First-principles data

ZrCaSe₂ (P6₃/mmc)
functional: DFT-HSE06
calculated bandgap energy: 0.5 eV

tetragonal GeO₂, under biaxial strain of +3% in the (100) plane
functional: rigid-ion Morse (force field)
strain energy E_s: 26.49 meV atom⁻¹
⟨σ_∥⟩ (tension positive): 14.48 GPa

Ni₄HoP₂ (2 1 1) (P4₂/mnm)
functional: DFT-r2SCAN
E_ad of H using r²SCAN: -0.82 eV
ΔE_ads(CH₃) at the r²SCAN level: 0.20 eV
r²SCAN adsorption energy difference ΔE_H − ΔE_CH₃: -1.02 eV

Mg2ZnIn (Fm-3m)
functional: r²SCAN, from the optical spectrum
intraband plasma frequency: 8.94 eV

Ta3HfC4 (Pm-3m), on the lattice of Ta3TiC4
functional: DFT-PBEsol
bulk resistivity at room temperature: 13 μΩ-cm

AlRu₂Mo₃ (P4/mmm)
functional: DFT-r2SCAN
ρλ product along [001]: 22.73 10⁻¹⁶ Ω m²

Mo₅O₁₄Cl₂ (Pc)
functional: r²SCAN+rVV10
cell volume per atom: 15 Å^3/atom

BeSiO₃ (R3̄m)
functional: DFT-r2SCAN
mass per unit volume: 2.68 g/cm^3
crystal binding energy relative to isolated atoms: 6.36 eV/atom

CaFeO(BO3) (Ama2)
functional: DFT-r2SCAN
mass per unit volume: 3.62 g/cm^3
decomposition energy (negative if stable): 55 meV atom⁻¹
crystal binding energy relative to isolated atoms: 5.99 eV/atom

Tl (P63/mmc)
functional: DFT-PBEsol
elastic stiffness c13: 30.56 GPa
elastic stiffness c33: 62.93 GPa
elastic stiffness c44: 9.79 GPa
ν (Hill average): 0.419
experiment: C13 28.96 GPa (alpha, hcp, single crystal, 295 K, adiabatic), C33 52.8 GPa (hexagonal, single crystal, 298 K, adiabatic), C44 7.27 GPa (alpha, hcp, single crystal, 295 K, adiabatic), Poisson's ratio 0.45 (α-Tl, hcp)

GaTl₃F₆ (Fm3̄m)
functional: DFT-r2SCAN
formation enthalpy: -2.3 eV/atom

Pd2Sn (Pnma), pH: 7
functional: a Pourbaix diagram (r²SCAN, with tabulated energies of ions and oxides)
ΔG_pbx (pH 7, 1.23 V): 1.87 eV/atom
mole fraction of constituent elements other than O and H leached or evolved as gas at 1.23 V, pH 7: 0.0 %
volume ratio of oxygen-containing solid products to the parent phase at pH 7 and 1.23 V: 1.7

Mo₃Ti (Cmmm)
functional: PET-OMat-S (machine-learned potential)
formation enthalpy: -0.1 eV/atom

TiP-type ZrAs
functional: DFT-r2SCAN
total magnetic moment per atom: 0.0 μB/atom

AlInScN₃ (P3m1), under uniaxial strain of +3% in the [0001] direction
functional: DFT-PBEsol
remark: without LO-TO splitting
highest phonon wavenumber at q = 0 (without LO–TO splitting): 647 1/cm

Cu₄Cs₂O₃ (C2/m)
functional: DFT-HSE06
calculated bandgap energy: 2.2 eV

AlN (P6̄m2), atomically thin sheet, number of layers: 1
functional: rVV10
cleavage energy: 0.5 J/m2

vacancy-ordered double perovskite SnCs₂Cl₆ (Fm3̄m)
functional: SevenNet-0 (machine-learned potential)
cell volume per atom: 35 Å^3/atom
experiment: volume 30.97 Å³/atom (diffraction)

Sn₃Si₂GeC₆ (Cm)
functional: DFT-PBE
total (electronic + ionic) dielectric constant: 13

AuNa₂As (Cmcm)
functional: r²SCAN+rVV10
mass per unit volume: 6.01 g/cm^3
crystal binding energy relative to isolated atoms: 2.84 eV/atom

CdZn7Te8 (R3m)
functional: PBE+D4
hole eff. mass (directional harmonic avg.): 0.283 m_e

Co₃MgB₂ (P6/mmm)
functional: DFT-PBE
total magnetic moment per atom: 0.0 μB/atom

hawleyite (CdS), at 4 gigapascals
functional: DFT-PBEsol
cell volume per atom: 23 Å^3/atom
experiment: CdS (F-43m) at ambient pressure: volume 24.81 Å³/atom (diffraction)

rock-salt BaTe (Fm-3m), +1% biaxial strain in the (001) plane
functional: HSEsol
calculated smallest direct gap: 2.622 eV

RbTh3As4 (R-3m), (0001) surface
functional: DFT-PBE
surface energy per unit area: 0.4 J/m2

VNaO₂ (P6₃/mmc)
functional: DFT-r2SCAN
mass per unit volume: 4.26 g/cm^3

GaIn₂N₃ (P3̄m1), under biaxial strain of +3% in the (0001) plane
functional: MACE-MPA-0 (machine-learned potential)
strain energy E_s: 23.20 meV atom⁻¹
⟨σ_∥⟩ (tension positive): 9.791 GPa

ordered Si₀.₅Ge₀.₅ (Imm2)
functional: DFT-PBE
cell volume per atom: 23 Å^3/atom

α-quartz SiO₂ (P3₁21)
functional: BKS (force field)
cell volume per atom: 13 Å^3/atom
experiment: volume 12.62 Å³/atom (diffraction)

rock-salt HfC (Fm-3m), -1% biaxial strain in the (001) plane
functional: DFT-PBEsol
ρλ product along [001]: 26.91 10⁻¹⁶ Ω m²
strain energy E_s: 4.707 meV atom⁻¹
⟨σ_∥⟩ (tension positive): -6.352 GPa

Ni₂TiB₂C (I4/mmm)
functional: DFT-r2SCAN
maximum local magnetic moment: 0.22 Bohr magnetons
saturation magnetization: 0.12 T
spin polarization ratio at the Fermi energy (absolute value): 2 %
lowest energy among non-FM spin configurations, referenced to FM: 1 meV per magnetic atom

TiLa₂O₄S (Imm2)
functional: r²SCAN with independent particles and G0W0's gap, where absorption reaches 1 per μm
remark: by direct transitions alone, 0.12 eV above the indirect gap
optical absorption edge taken at α = 1 μm⁻¹: 4.80 eV